intermetallic Mg2TiIn4 (I4/mmm) by DFT-r2SCAN → elastic stiffness constant C11 111 GPa, elastic stiffness constant C12 23.5 GPa, elastic stiffness constant C13 51.9 GPa, elastic stiffness constant C33 77.1 GPa, elastic stiffness constant C44 50.4 GPa, elastic stiffness constant C66 43.2 GPa
Au6ZnIn (P4/mmm) by DFT-r2SCAN → shear modulus μ 10.5 GPa, Young's modulus E 30.7 GPa, Poisson ratio (ν) 0.46, ρ_calc 16.1 g/cm^3, incompressibility K 135 GPa, universal anisotropy factor A_U 3.9
C5H8Cu2N4 (Pna21) by r²SCAN+rVV10 → electron band mass 0.99 m_0
zirconium antimonide Zr2Sb (I4/mmm) by DFT-r2SCAN → magnetic moment 0.0 μB/atom
β-NaFeO2-type lithium thioindate by DFT-r2SCAN → formation energy -1.1 eV per atom
orthorhombic BeSiN2 (Pna21), Al on Be's site by r²SCAN with HSE06 band edges (remark: further charges may be stable) → zero-phonon line energy E_ZPL for capture of a hole by the defect with charge -1 5.65 eV, lattice relaxation energy for hole capture by the -1 charge state 1.62 eV, ⟨ħω⟩ (h⁺ capture, initial q = -1) 90 meV, lower bound on the Huang–Rhys factor S for hole capture in charge state -1 17.9, classical energy barrier for hole capture by multiphonon emission at charge -1 2.52 eV, emission maximum assuming radiative hole capture by a center of charge -1 4.03 eV
cesium titanium vanadium bromide CsTiVBr6 (C2) by r²SCAN+U+rVV10 shifted to the HSE06 gap → theoretical energy difference ΔE (absorption onset minus band gap) 0.02 eV, direct absorption edge (α = 10 μm⁻¹) 4.10 eV, optical absorption coefficient for vertical transitions at a wavelength of 589 nm 0.00 per μm, maximum theoretical PV efficiency for a 0.5-micrometer-thick absorber (direct absorption only) 8.3 %
AgGaSeS (Cc), (11-1) surface, ending in S over Ga, from the bulk band edges by DFT-HSE06 → CBM depth below vacuum 4.6 eV
Ga3AlTa2Sb2O16 (P1) by DFT-HSE06 → theoretical electronic band gap 4.2 eV
barium scandium aluminum selenide Ba2ScAlSe5 (Cmc21) by r²SCAN+rVV10 and r²SCAN → Fröhlich coupling constant α for electrons 1.86, polaron binding energy E_pol (electron) 45 meV, e⁻ polaron eff. mass 0.81 m_0, Fröhlich coupling constant α for holes 2.36, hole polaron stabilization energy 58 meV, effective mass of the hole polaron 1.8 m_0
hexagonal diamond Si (P63/mmc), at 300 K by DFT-r2SCAN → lattice thermal conductivity κ_L in the a direction 130 W/m·K, b-axis lattice thermal conductivity 130 W/m·K, c-axis lattice thermal conductivity 110 W/m·K; vs lab value: Si (Fd-3m): thermal conductivity = 150 W/(m K) (bulk); Si (diamond cubic, Fd-3m): thermal conductivity = 150 W/(m K) (300 K)
copper gold indium sulfide Cu2AuInS4 (I-42m) by DFT-r2SCAN → d_NN(Cu–S) 2.27 angstrom, d_NN(Au–S) 2.45 angstrom, d_NN(In–S) 2.49 angstrom
Sc2InAl2N5 (I4mm) by DFT-PBEsol → θ_D from the mean sound velocity 797.9 K
YNi2In4 (Pnma) by DFT-r2SCAN → per-atom electron population of the occupied In(5p) states 2.2, band center ε_5p − E_F of occupied In states -3.24 eV
double perovskite strontium magnesium tungstate (I4/m) by DFT-r2SCAN → theoretical direct band gap 3.47 eV, theoretical fundamental gap including spin–orbit effects 3.43 eV; vs lab value: optical gap = 3.6 eV (onset of absorption, approximate)
intermetallic Fe5RhPt4 (Pmmm) by DFT-r2SCAN (remark: metallic, and in good metals electrons carry most of the heat) → K/G 2.21, longitudinal elastic wave velocity (v_l) 4.97 km s⁻¹, shear wave velocity 2.64 km s⁻¹, average acoustic velocity 2.95 km s⁻¹, Debye characteristic temperature 367 K, theoretical minimum κ_L 0.99 W/m·K
hafnium nickel antimonide Hf3Ni4Sb4 (I-42m), (101) facet, Ni-terminated, with HfSb and Ni beneath, from the bulk band edges by DFT-r2SCAN → surface ionization potential 4.5 eV
C2H8Cl6CuNZr (P21/c) by r²SCAN+rVV10 → elastic stiffness constant C44 7.6 GPa, elastic stiffness constant C55 10.6 GPa, elastic stiffness constant C66 9.3 GPa, elastic stiffness constant C15 0.7 GPa, elastic stiffness constant C25 -2.0 GPa, elastic stiffness constant C35 -1.2 GPa
rubidium tetraphenylborate (C24H20BRb) (I-42m), p-type transport by r²SCAN+SOC (remark: The holes are so heavy that they may hop rather than move in bands, which the calculation assumes) → Seebeck coefficient α for a doping density of 1e+18/cm³ at 600 K 813 μV/K, Seebeck coefficient α for a doping density of 1e+19/cm³ at 600 K 614 μV/K, Seebeck coefficient α for a doping density of 1e+20/cm³ at 600 K 415 μV/K, Seebeck coefficient α for a doping density of 1e+21/cm³ at 600 K 210 μV/K
barium silver antimonide Ba2AgSb (Fm-3m), hydrogen interstitial, at the chemical potential limit most favorable to the defect by r²SCAN+rVV10 with HSE06 band edges → E_f(q = +1, E_F = E_VBM) 0.91 eV, E_f(q = 0, E_F = E_VBM) 1.37 eV, E_f(q = -1, E_F = E_VBM) 1.62 eV
cadmium plutonium fluoride CdPuF5 (C2/c) by DFT-r2SCAN → E above hull 125 meV atom⁻¹, cohesive energy 4.58 eV per atom, ρ_calc 5.93 g/cm^3, formation energy E_f calculated with spin–orbit coupling (SOC) -3.299 eV per atom
chromium aluminum sulfide CrAlS3 (Cmc21) by DFT-r2SCAN → orientationally averaged effective hole mass (harmonic average) 5.142 m_0, largest local magnetic moment (spin contribution) 2.894 Bohr magnetons
delafossite PdCrO2, neutral oxygen vacancy, O-rich limit by r²SCAN+U → energy of formation with atoms fixed at their unrelaxed positions 5.04 eV, total moment difference (final − initial) 0.0 Bohr magnetons
cubic perovskite strontium manganite by DFT-HSE06 → theoretical direct band gap 1.94 eV; vs lab value: SrMnO3 (4H hexagonal perovskite, P63/mmc): band gap = 2.5 eV (film, UV-Vis transmission)